Simulation summary

formula  symmetry  case  functional  remark  result  expt.
face-centered tetragonal In  -  under uniaxial strain of +2% in the [100] direction  PBEsol  -  resistivity at 300 K 8.0 μΩ cm  unstrained In (I4/mmm): resistivity 8.33 μΩ cm (273 K, printed as conductivity)
rutile SnO2  P4_2/mnm, No. 136  under biaxial strain of -0.5% in the (001) plane  MACE-MPA-0 (machine-learned potential)  -  volume 12.5 Å³ per atom  unstrained SnO2 (P42/mnm): volume 11.92 Å³/atom (diffraction)
PtOsThSi2  P4/nmm, No. 129  -  r2SCAN  -  net magnetic moment 0.00 μB per atom  -
CaRbSb  P4/nmm, No. 129  -  SCAN  -  calculated band gap 2.07 eV  -
Nb2Na2Rb6O9  P-1, No. 2  -  LDA  -  net magnetic moment 0.00 μB per atom  -
Ir2RbP2  I4/mmm, No. 139  -  r²SCAN+rVV10  -  density 8.49 g/cm³; energy above competing phases -101 meV/atom; cohesive energy 5.34 eV/atom; states at Fermi level 0.22 per eV per atom  -
W2Nb  I4/mmm, No. 139  -  PBEsol  -  lowest optical phonon at the zone centre (negative if imaginary) 158.1 cm⁻¹; resistivity from phonons at 300 K (in the basal plane) 3.211 μΩ cm; resistivity from phonons at 300 K (along c) 3.850 μΩ cm; electron-phonon coupling constant λ 0.164; electrons' mean free path at 300 K 28.65 nm  -
zinc-blende InP  F-43m, No. 216  -  PBE+D3(BJ)  -  volume 25.4 Å³ per atom  volume 25.03 Å³/atom (diffraction)
AlAgS2  P3m1, No. 156  -  r²SCANh  -  net magnetic moment 0.00 μB per atom  -
Ti4HfN5  Immm, No. 71  external pressure of 2 GPa  PBE  -  longest distance from Hf to its first shell of neighbours 2.201 Å; change in volume -0.734 %  -
CuAu-ordered AlGaN2  P-4m2, No. 115  -  PBE  -  calculated smallest direct gap 2.655 eV  -
Os2LaB2  Fddd, No. 70  -  r2SCAN  -  density 11.68 g/cm³; energy above competing phases -68 meV/atom; cohesive energy 7.03 eV/atom; states at Fermi level 0.31 per eV per atom  -
TaH3As2O9  Cc, No. 9  -  r2SCAN  -  formation energy -1.62 eV per atom  -
HfNbB2  R-3m  on the lattice of HfNbC2  r2SCAN  -  resistivity times mean free path, ρλ (in the basal plane) 9.101 10⁻¹⁶ Ω m²; resistivity times mean free path, ρλ (along c) 9.153 10⁻¹⁶ Ω m²  -
W2In3Li3O12  R3, No. 146  -  r²SCAN, of the electrons alone, at long wavelengths  -  refractive index 2.130; birefringence 0.020  -
RuLa2N4  I4/mmm, No. 139  -  r2SCAN  -  net magnetic moment 0.00 μB per atom  -
MoSe2  -  2D slab, 2L, parallel orientation, Se eclipsing Se  LDA  -  binding energy of the two layers 0.109 J/m²  -
SnLaNaSe4  P2_1, No. 4  -  r²SCAN+rVV10  -  formation energy -1.30 eV per atom  -
ZrSe2Cl2  C2/m, No. 12  -  r²SCAN+rVV10  -  mean electron mass within the layers 0.51 mₑ  -
CdSbS2Br  C2/m, No. 12  -  r²SCAN+D4  -  density-of-states mass of the electrons 1.17 mₑ; electrons' least distance to the next band, among the states near their edge 0.35 eV; electron mass in the lightest direction 0.19 mₑ; electron mass in the heaviest direction 3.82 mₑ; electrons' distance to the next band at their edge 0.69 eV; density-of-states mass of the holes 2.54 mₑ  -
AuLi4As2  C2/m, No. 12  -  r2SCAN  -  density 5.45 g/cm³; energy above competing phases 90 meV/atom; cohesive energy 2.80 eV/atom; states at Fermi level 0.38 per eV per atom  -
Co3Fe4AlO12  R3c  -  r²SCAN linear response, Monte Carlo  -  Néel temperature by linear response 615 K  -
Al3As2Sb  I-4m2, No. 119  -  PBE  doubtful  mean electronic relative permittivity 10.74  -
monazite-type CaSO4  -  -  G0W0 with the Bethe-Salpeter equation (from r²SCAN)  -  energy of the lowest direct exciton by G0W0 and the Bethe-Salpeter equation 9.05 eV; calculated binding energy of the exciton that the optical gap counts 0.91 eV  -
VBrOF6  P-1, No. 2  -  r²SCAN+D4  -  density 3.09 g/cm³  -
BeLiB4N5  Cmcm, No. 63  -  r2SCAN  -  net magnetic moment 0.00 μB per atom  -
ThHg6  P4/mmm  -  r2SCAN  -  volume 25.8 Å³ per atom  -
HfCdF6  Fm-3m, No. 225  -  HSE06  -  volume 19.0 Å³ per atom  -
Ga2TeSe  P3m1, No. 156  under biaxial strain of +1.6% in the (0001) plane  PBEsol+D3  -  energy relative to the unstrained cell 3.834 meV/atom; mean in-plane stress, positive in tension 1.347 GPa  -
CdZnS2  P-4m2  -2.4% biaxial strain in the (001) plane  PBEsol  -  lowest optical phonon at the zone centre (negative if imaginary) 63.81 cm⁻¹  -
TaN  P-62m  -  a learned potential, quasi-harmonic to first order, on a structure that the potential relaxed and DFT didn't  -  mean linear thermal expansion at 300 K by a learned potential 3.8 10⁻⁶/K; mean linear thermal expansion from 300 to 1000 K by a learned potential 4.8 10⁻⁶/K; mean Grüneisen parameter at 300 K by a learned potential 1.40; thermal pressure coefficient at 300 K by a learned potential 3.65 MPa/K; thermal expansion along a at 300 K by a learned potential 3.1 10⁻⁶/K; thermal expansion along b at 300 K by a learned potential 3.1 10⁻⁶/K  linear thermal expansion coefficient 3.2 10⁻⁶/K (ε, hexagonal)
Zn2OF2  C2/c, No. 15  -  HSE06  -  calculated band gap 3.28 eV  -